Task: estimate the hybrid DFT (HSE06) result for CsCdBr3 (space group I4/mcm).
Answer: theoretical band gap 1.92 eV
Experiment gives CsCdBr3 (P63/mmc) an optical gap of 4.1 eV (experimental value quoted from earlier work).